bixbyite Y2O3 was studied in a learned potential, on slabs that it relaxed and DFT didn't, where its weighted surface energy ⟨γ⟩ from the Wulff construction (slabs optimised with an ML potential, not with DFT) equals 1.20 J m⁻², its Wulff area fraction of the main facet family from slabs relaxed with a machine-learning potential but not with DFT equals 100 %, its equilibrium crystal shape (ECS) flatness (slabs relaxed by ML potential, not DFT) equals 1, its equilibrium crystal shape (ECS) elongation from MLFF-relaxed slabs without DFT relaxation equals 1 and its sphericity Ψ of the Wulff construction from slabs optimized with a machine-learned interatomic potential and not with DFT equals 0.85.

Within r2SCAN+D3(BJ), BaAg2SiSe2S2 in No. 42 (remark: doubtful: the cell and its end members may not have kept one structure) is found to have a formation energy referenced to the I-42m phases of BaAg2SiSe4 and BaAg2SiS4 of 6.100 meV/atom.

Sr2Mn3Sb2O2 in No. 139 was studied in r²SCAN, where its phonon free energy Fph(50 K) equals 32 meV/atom, its phonon free energy Fph(100 K) equals 28 meV/atom, its phonon free energy Fph(200 K) equals 9 meV/atom, its phonon free energy Fph(298 K) equals -21 meV/atom, its phonon free energy Fph(600 K) equals -155 meV/atom and its phonon free energy Fph(1000 K) equals -392 meV/atom.

Within r2SCAN+SOC, Ba2MgAu in No. 38 is found to have a volume per atom of 38.2 Å3/atom.

Sr4V2O4(Se2O5)(SeO3)4 in No. 43 (r²SCAN-relaxed geometry) was studied in r2SCANh, where its computed Eg equals 3.83 eV. Measurements on Sr4V2O4(Se2O5)(SeO3)4 (Fdd2) find a band gap of 2.66 eV (powder, UV-vis diffuse reflectance).

Within r²SCAN, orthorhombic Ca2Si is found to have a formation energy relative to the convex hull of 0.0 meV/atom, an energy of cohesion of 3.49 eV/atom and a crystal density of 2.18 g/cm3. Measurements on it find a density of 2.17 g/cm³ (PbCl2 type).

YSc2N3 in No. 164 was studied in r2SCANh, where its net spin moment equals 0.00 Bohr magnetons per atom.

The N_i defect in Zr2ON2 in No. 1 (at the chemical potential limit most favorable to the defect) was studied in r2SCAN with HSE06 band edges (remark: further charges may be stable), where its defect formation energy at the valence band maximum (q = +1) equals 2.19 eV, its defect formation energy at the valence band maximum (q = 0) equals 3.54 eV and its defect formation energy at the valence band maximum (q = -1) equals 5.04 eV.

Within r2SCAN+SOC, Mn2FeAl in Fm-3m (remark: not the ground state) is found to have a net spin moment of 1.93 Bohr magnetons per atom.

Within r²SCAN, the Mössbauer hyperfine parameters of 121Sb in Nb4ZnC2Sb in No. 187 is found to have a Sb isomer shift δ (vs. InSb) of 0.86 mm/s, a Sb quadrupole coupling constant of 6.18 mm/s, an electric field gradient (EFG) Vzz at antimony nuclei of -14.1 ×10²¹ V/m² and a ηQ(Sb) of 0.00.

FeCoGaAl in No. 47 was studied in r²SCAN, where its computed Eg equals 0.00 eV.

Rb2SiAs2 in No. 72 was studied in r2SCAN+rVV10, where its C11 equals 37.6 GPa, its C12 equals 13.5 GPa, its C13 equals 9.6 GPa, its C22 equals 45.9 GPa, its C23 equals 4.6 GPa and its C33 equals 78.1 GPa.

Within r²SCAN, Mg2HfO4 in No. 12 is found to have a phonon free energy Fph(50 K) of 71 meV/atom, a phonon free energy Fph(100 K) of 70 meV/atom, a phonon free energy Fph(200 K) of 62 meV/atom, a phonon free energy Fph(298 K) of 48 meV/atom, a phonon free energy Fph(600 K) of -31 meV/atom and a phonon free energy Fph(1000 K) of -190 meV/atom.

Within r2SCAN+rVV10, MnW2Se2S4 in No. 7 is found to have a first-order pressure coefficient of the electronic gap of -1.5 meV/GPa, a computed ∂Eg/∂(ln V) of 0.06 eV, a computed volume deformation potential of the minimum direct band gap of 0.25 eV, a d ln μ/d ln V of the magnetic moment μ of 0.39 and a bulk modulus (K) of 36.9 GPa.

YAuGe in No. 186 was studied in r²SCAN, where its optical absorption per unit volume of a small spherical particle in water between 400 and 700 nm equals 13 μm²/μm³ and its optical absorption per unit volume of a small spherical particle in water between 700 and 1350 nm equals 1.8 μm²/μm³.

Cu2MgSiSeS3 in Cm was studied in HSE06, where its computed Eg equals 2.68 eV.

Within r²SCAN, Rh10NiPt in No. 139 is found to have a computed Eg of 0.00 eV.

Within PBEsol+DMFT, Ba4CuAgAu2O8 in No. 139 (external pressure of 2.5 GPa) is found to have a maximum dynamically screened moment of a d shell in the paramagnetic state of 0.054 Bohr magnetons, a maximum instantaneous local moment of a d shell of 0.790 Bohr magnetons and a quasiparticle mass enhancement factor m*/mb of 1.012.

TlTbIn2Cl6 in No. 146 was studied in r2SCAN+rVV10 (remark: 4f levels left out), where its formation energy relative to the convex hull equals 61 meV/atom, its crystal density equals 4.42 g/cm3 and its energy of formation including the spin-orbit interaction equals -1.683 eV/atom.

Within optB88-vdW, a thin film exposing the (100) face of HfPt2Cu (~8 Å thick ({110} of the parent tetragonal lattice), outermost Cu replaced by Ag) is found to have a work function of 4.89 eV.

CaPd in No. 62 was studied in r²SCAN, where its intensity reflection coefficient at 450 nm equals 43 %, its intensity reflection coefficient at 550 nm equals 51 %, its intensity reflection coefficient at 633 nm equals 56 % and its intensity reflection coefficient at 650 nm equals 58 %.

Ca2HoUO6 in No. 146 was studied in r2SCAN+U shifted to the HSE06 gap, where its long-wavelength refractive index equals 1.93, its optical permittivity ε_opt equals 3.72, its n(589 nm) equals 1.96, its zero-frequency electronic birefringence Δn(0) equals 0.016, its Δn at 589 nm equals 0.016 and its V-number equals 37.

Ba3SnI2 in No. 12 was studied in r2SCAN+rVV10, where its barium 5p occupation number per atom equals 6.0, its band center ε_5p − E_VBM of occupied Ba states equals -14.24 eV, its tin 5s occupation number per atom equals 1.7, its band center ε_5s − E_VBM of occupied Sn states equals -5.96 eV, its tin 5p occupation number per atom equals 4.5 and its band center ε_5p − E_VBM of occupied Sn states equals -0.50 eV.

Within r²SCAN, Mg3PN in R-3c is found to have an electric field gradient (EFG) Vzz at nitrogen nuclei of -0.33 ×10²¹ V/m², a ηQ(N) of 0.00, a magnitude of the N quadrupole coupling constant of 0.161 MHz and a maximum nitrogen nuclear quadrupole resonance (NQR) frequency of 0.121 MHz.

Within r2SCAN+rVV10, matlockite-type PbBrF(001) deposited on cubic ZnTe(100), lattice match 2 is found to have a work of interfacial separation of 0.484 J m⁻², a d_min (film–substrate) of 2.81 Å and an interface dipole Δ of -0.0425 eV.

Ni4GeSi in No. 31 was studied in PBEsol, where its volume per atom equals 11.1 Å3/atom.

Within r2SCAN+U+rVV10, Cs2TlCrCl6 in No. 225 is found to have a cesium 5p occupation number per atom of 6.0, a band center ε_5p − E_VBM of occupied Cs states of -6.76 eV, a thallium 6s occupation number per atom of 1.9, a band center ε_6s − E_VBM of occupied Tl states of -2.91 eV, a thallium 6p occupation number per atom of 0.9 and a chromium 3d occupation number per atom of 4.5.

The v_O defect in Ba2ZnO3 in No. 15 (reduced coordinates (0, 0.0, 0.25), position 4e) was studied in DD-RSH-CAM (remark: further charges may be stable), where its (2+/1+) level relative to the valence band maximum equals 3.10 eV, its (2+/1+) level's depth below the conduction band minimum equals 2.69 eV, its (1+/0) level relative to the valence band maximum equals 3.43 eV and its (1+/0) level's depth below the conduction band minimum equals 2.36 eV.

BaAuF6 in No. 2 was studied in r2SCAN and HSE06, where its optical permittivity ε_opt equals 3.02, its ionic dielectric constant equals 5.15, its RI equals 1.74, its birefringence equals 0.284, its optical reflectivity at photon energies below Eg equals 0.073 and its electronic part of the polarisability (αel) equals 11.3 Å³ per formula unit.

Within rMS-RPBEl, a neutral O vacancy in OsTlO3 in R-3 (40-atom cell) is found to have a net spin magnetisation per cell of 3.996 Bohr magnetons and a largest single-site spin moment (m_max) of 1.247 Bohr magnetons.

Within r2SCAN+rVV10, C4H3NO3 in No. 14 is found to have a nitrogen 2p occupation number per atom of 3.8 and a band center ε_2p − E_VBM of occupied N states of -6.56 eV.

Within HSE06, the (Hf_Si + F_O) complex in alpha-quartz SiO2 (remark: the host may rearrange around F_O(0)) is found to have a binding energy of the complex (> 0 is attractive) for neutral defects of 0.55 eV.